First-principles data

Crystal & Space group & System & Functional & Result & experiment \\
\hline
LaAuCd2 & Cmcm & - & DFT-r2SCAN & volume 24.2 Å³ per atom & - \\
triclinic C$_{11}$H$_{9}$FN$_{2}$O$_{3}$ & P-1 & - & r²SCAN + spin-orbit coupling & valence spin splitting 0.00 meV; valence spin splitting coefficient α 0.00 eV Å; conduction spin splitting 0.00 meV; conduction spin splitting coefficient α 0.00 eV Å & - \\
cubic Hf3 O8 Si1 & P-43m & - & DFT-r2SCAN & volume 10.4 Å³ per atom & - \\
tetragonal Ca1 P2 Rh2 & I4/mmm & - & DFT-r2SCAN & resistivity times mean free path along worst axis 28.6 ×10⁻¹⁶ Ω m² & - \\
RbSbO2 & C2/c & holes & HSE06 + spin-orbit coupling & Seebeck coefficient at 900 K (doping 1e+18 per cm³) 807 μV/K; Seebeck coefficient at 900 K (doping 1e+19 per cm³) 608 μV/K; Seebeck coefficient at 900 K (doping 1e+20 per cm³) 409 μV/K; Seebeck coefficient at 900 K (doping 1e+21 per cm³) 208 μV/K & - \\
D019 MoIr$_{3}$ & - & [1-100] axis strained uniaxially by +1.5% & PET-OMAD-S (machine-learned potential) & volume 14.3 Å³ per atom & unstrained MoIr3 (P63/mmc): volume = 14.29 Å³/atom (diffraction) \\
orthorhombic Al3 Ge4 Ho2 & Cmce & - & DFT-r2SCAN & resistivity times mean free path along worst axis 73.4 ×10⁻¹⁶ Ω m² & - \\
Mo2Si & I4/mcm & interstitial S & DFT-r2SCAN & binding energy of one added S atom -3.03 eV; volume that one added S atom takes up 18.1 Å³; change of the cell's net moment with one S atom added 0.00 μB & - \\
rhombohedral I6 O18 Ti1 Tl2 & R-3 & temperature: 300 K & DFT-r2SCAN & frequency below which heat is carried (50%) 26 cm-1; frequency below which heat is carried (90%) 280 cm-1 & - \\
cubic Mn1 Ni1 V6 & Pm-3 & - & DFT-r2SCAN & interband ε2 (0.5 eV) 96; interband ε2 (0.75 eV) 78; interband ε2 (1 eV) 61; interband ε2 (1.25 eV) 54; interband ε2 (1.5 eV) 56; interband ε2 (2 eV) 34 & - \\
Ba3Si2 & P43212 & - & DFT-r2SCAN & bulk over shear modulus 1.89; longitudinal sound speed 3.47 km/s; transverse sound speed 1.93 km/s; mean sound speed 2.15 km/s; Debye temperature 198 K; minimum lattice thermal conductivity 0.39 W/(m K) & - \\
rhombohedral Au2 Ba1 In1 & R-3m & Sr replacing Ba, substitution level 1/8 & SG4 & density of states within about 0.4 eV of the Fermi level 0.541 states/eV per atom & - \\